Computed values

Q: What does r2SCAN give for monoclinic SrAgO$_2$ (space group #12) (at 600 K)?
A: The lattice thermal conductivity is 2.7 W m-1 K-1, the isotopically pure lattice thermal conductivity is 2.7 W m-1 K-1, the lattice thermal conductivity κ$_L$ for 100 nm grains is 2.2 W m-1 K-1, the phonon thermal diffusivity D$_{ph}$ is 1.0 mm²/s, the ρc_v is 2.58 MJ/(m³ K) and the heat-capacity-weighted phonon–phonon linewidth in per cent of frequency is 4.5.

Task: estimate the r2SCAN result for Dy4B6O15 (space group C2/c) (at 600 K).
Answer: lattice thermal conductivity κ$_L$ in the a direction 2.5 W m-1 K-1, b-direction phonon thermal conductivity k$_{ph}$ 2.9 W m-1 K-1 and c-axis lattice thermal conductivity 2.6 W m-1 K-1

Task: estimate the r²SCAN+U result for rhombohedral TiTa$_3$O$_6$ (space group #148) (at 300 K).
Answer: lattice thermal conductivity κ$_L$ in the a direction 10 W m-1 K-1, b-direction phonon thermal conductivity k$_{ph}$ 10 W m-1 K-1 and c-axis lattice thermal conductivity 13 W m-1 K-1

Q: What does r²SCAN+rVV10 give for BiAsSe (space group Pnma) (at 300 K)?
A: The lattice thermal conductivity is 2.5 W m-1 K-1, the isotopically pure lattice thermal conductivity is 2.5 W m-1 K-1, the lattice thermal conductivity κ$_L$ for 100 nm grains is 1.8 W m-1 K-1, the phonon thermal diffusivity D$_{ph}$ is 1.6 mm²/s, the ρc_v is 1.52 MJ/(m³ K) and the heat-capacity-weighted phonon–phonon linewidth in per cent of frequency is 1.7.

Q: What does r²SCAN+rVV10 give for monoclinic ZnPSeS$_2$ (space group #12) (at 300 K)?
A: The lattice thermal conductivity κ$_L$ in the a direction is 1.2 W m-1 K-1, the b-direction phonon thermal conductivity k$_{ph}$ is 1.5 W m-1 K-1 and the c-axis lattice thermal conductivity is 0.97 W m-1 K-1.

Q: What does r²SCAN+rVV10 give for orthorhombic Cs$_2$CuNbSe$_4$ (space group #70) (at 300 K)?
A: The lattice thermal conductivity is 0.85 W m-1 K-1, the isotopically pure lattice thermal conductivity is 0.85 W m-1 K-1, the lattice thermal conductivity κ$_L$ for 100 nm grains is 0.72 W m-1 K-1, the phonon thermal diffusivity D$_{ph}$ is 0.71 mm²/s, the ρc_v is 1.20 MJ/(m³ K) and the heat-capacity-weighted phonon–phonon linewidth in per cent of frequency is 3.7.

Task: estimate the r²SCAN+rVV10 result for tetragonal MnGaAlSe$_4$ (space group #82) (at 600 K).
Answer: lattice thermal conductivity κ$_L$ in the a direction 2.8 W m-1 K-1, b-direction phonon thermal conductivity k$_{ph}$ 2.8 W m-1 K-1 and c-axis lattice thermal conductivity 3.6 W m-1 K-1

Task: estimate the r2SCAN result for orthorhombic VCr$_2$Ga (space group #40) (at 600 K) (remark: metallic, and in good metals electrons carry most of the heat; the lattice part leaves out scattering by electrons, so may be too high).
Answer: lattice thermal conductivity 8.3 W m-1 K-1, isotopically pure lattice thermal conductivity 8.4 W m-1 K-1, lattice thermal conductivity κ$_L$ for 100 nm grains 6.9 W m-1 K-1, phonon thermal diffusivity D$_{ph}$ 2.9 mm²/s, ρc_v 2.89 MJ/(m³ K) and heat-capacity-weighted phonon–phonon linewidth in per cent of frequency 0.64

Task: estimate the r2SCAN result for hexagonal MgCrN$_2$ (space group #194) (at 600 K).
Answer: lattice thermal conductivity κ$_L$ in the a direction 26 W m-1 K-1, b-direction phonon thermal conductivity k$_{ph}$ 26 W m-1 K-1 and c-axis lattice thermal conductivity 17 W m-1 K-1

Q: What does r2SCAN give for CaFe2O4-type SrIn$_2$O$_4$ (at 300 K)?
A: The lattice thermal conductivity κ$_L$ in the a direction is 5.6 W m-1 K-1, the b-direction phonon thermal conductivity k$_{ph}$ is 11 W m-1 K-1 and the c-axis lattice thermal conductivity is 5.2 W m-1 K-1.

Task: estimate the r2SCAN result for orthorhombic Sr$_2$LaNbN$_4$ (space group #31) (at 600 K).
Answer: lattice thermal conductivity 3.5 W m-1 K-1, isotopically pure lattice thermal conductivity 3.5 W m-1 K-1, lattice thermal conductivity κ$_L$ for 100 nm grains 2.7 W m-1 K-1, phonon thermal diffusivity D$_{ph}$ 1.8 mm²/s, ρc_v 2.00 MJ/(m³ K) and heat-capacity-weighted phonon–phonon linewidth in per cent of frequency 4.1

Task: estimate the r2SCAN result for monoclinic CuMg(SO$_4$)$_2$ (space group #14) (at 300 K).
Answer: lattice thermal conductivity κ$_L$ in the a direction 4.0 W m-1 K-1, b-direction phonon thermal conductivity k$_{ph}$ 4.7 W m-1 K-1 and c-axis lattice thermal conductivity 4.7 W m-1 K-1

Task: estimate the r²SCAN+U result for monoclinic CoGeO$_3$ (at 600 K).
Answer: lattice thermal conductivity κ$_L$ in the a direction 3.9 W m-1 K-1, b-direction phonon thermal conductivity k$_{ph}$ 3.7 W m-1 K-1 and c-axis lattice thermal conductivity 5.5 W m-1 K-1

Task: estimate the r²SCAN+rVV10 result for monoclinic Ba$_3$In$_2$As$_4$ (space group #15) (at 600 K).
Answer: lattice thermal conductivity κ$_L$ in the a direction 0.65 W m-1 K-1, b-direction phonon thermal conductivity k$_{ph}$ 0.65 W m-1 K-1 and c-axis lattice thermal conductivity 0.52 W m-1 K-1

Q: What does r²SCAN+U give for rhombohedral NiIn$_2$SnO$_6$ (space group #146) (at 600 K)?
A: The lattice thermal conductivity is 5.2 W m-1 K-1, the isotopically pure lattice thermal conductivity is 5.2 W m-1 K-1, the lattice thermal conductivity κ$_L$ for 100 nm grains is 3.5 W m-1 K-1, the phonon thermal diffusivity D$_{ph}$ is 1.6 mm²/s, the ρc_v is 3.26 MJ/(m³ K) and the heat-capacity-weighted phonon–phonon linewidth in per cent of frequency is 3.7.

Q: What does r2SCAN give for tetragonal CuFe$_2$InSe$_4$ (space group #121) (at 300 K)?
A: The lattice thermal conductivity is 7.7 W m-1 K-1, the isotopically pure lattice thermal conductivity is 7.8 W m-1 K-1, the lattice thermal conductivity κ$_L$ for 100 nm grains is 3.7 W m-1 K-1, the phonon thermal diffusivity D$_{ph}$ is 4.6 mm²/s, the ρc_v is 1.68 MJ/(m³ K) and the heat-capacity-weighted phonon–phonon linewidth in per cent of frequency is 1.7.

Task: estimate the r²SCAN+U result for Ni2Ge3O8 (space group C2/m) (at 300 K).
Answer: lattice thermal conductivity κ$_L$ in the a direction 14 W m-1 K-1, b-direction phonon thermal conductivity k$_{ph}$ 19 W m-1 K-1 and c-axis lattice thermal conductivity 23 W m-1 K-1

Q: What does r2SCAN give for α-Zn$_3$(PO$_4$)$_2$ (space group #15) (at 300 K)?
A: The lattice thermal conductivity is 2.3 W m-1 K-1, the isotopically pure lattice thermal conductivity is 2.3 W m-1 K-1, the lattice thermal conductivity κ$_L$ for 100 nm grains is 1.8 W m-1 K-1, the phonon thermal diffusivity D$_{ph}$ is 1.0 mm²/s, the ρc_v is 2.18 MJ/(m³ K) and the heat-capacity-weighted phonon–phonon linewidth in per cent of frequency is 2.9.

Q: What does r²SCAN+rVV10 give for orthorhombic Ba$_3$AlS$_4$Cl (space group #62) (at 300 K)?
A: The lattice thermal conductivity κ$_L$ in the a direction is 0.81 W m-1 K-1, the b-direction phonon thermal conductivity k$_{ph}$ is 0.92 W m-1 K-1 and the c-axis lattice thermal conductivity is 0.83 W m-1 K-1.

Q: What does r2SCAN give for rhombohedral Rb$_2$TiTeO$_6$ (space group #146) (at 600 K)?
A: The lattice thermal conductivity is 1.7 W m-1 K-1, the isotopically pure lattice thermal conductivity is 1.7 W m-1 K-1, the lattice thermal conductivity κ$_L$ for 100 nm grains is 1.5 W m-1 K-1, the phonon thermal diffusivity D$_{ph}$ is 0.71 mm²/s, the ρc_v is 2.42 MJ/(m³ K) and the heat-capacity-weighted phonon–phonon linewidth in per cent of frequency is 5.2.

Measurements on ZnO (P63mc) find a thermal conductivity of 54 W/(m K) (300 K, handbook value).
Q: What does r2SCAN give for ZnO (at 300 K)?
A: The lattice thermal conductivity is 49 W m-1 K-1, the isotopically pure lattice thermal conductivity is 54 W m-1 K-1, the lattice thermal conductivity κ$_L$ for 100 nm grains is 22 W m-1 K-1, the phonon thermal diffusivity D$_{ph}$ is 17 mm²/s, the ρc_v is 2.81 MJ/(m³ K) and the heat-capacity-weighted phonon–phonon linewidth in per cent of frequency is 0.77.

Task: estimate the r2SCAN result for monoclinic Sr$_2$In$_2$O$_5$ (space group #12) (at 300 K).
Answer: lattice thermal conductivity κ$_L$ in the a direction 6.0 W m-1 K-1, b-direction phonon thermal conductivity k$_{ph}$ 5.9 W m-1 K-1 and c-axis lattice thermal conductivity 4.6 W m-1 K-1

Task: estimate the r2SCAN result for tetragonal Al$_2$CO (space group #122) (at 600 K).
Answer: lattice thermal conductivity 18 W m-1 K-1, isotopically pure lattice thermal conductivity 18 W m-1 K-1, lattice thermal conductivity κ$_L$ for 100 nm grains 14 W m-1 K-1, phonon thermal diffusivity D$_{ph}$ 5.5 mm²/s, ρc_v 3.28 MJ/(m³ K) and heat-capacity-weighted phonon–phonon linewidth in per cent of frequency 1.6

Task: estimate the r2SCAN result for β-HfMo$_2$O$_8$ (at 600 K).
Answer: lattice thermal conductivity κ$_L$ in the a direction 1.6 W m-1 K-1, b-direction phonon thermal conductivity k$_{ph}$ 1.3 W m-1 K-1 and c-axis lattice thermal conductivity 1.6 W m-1 K-1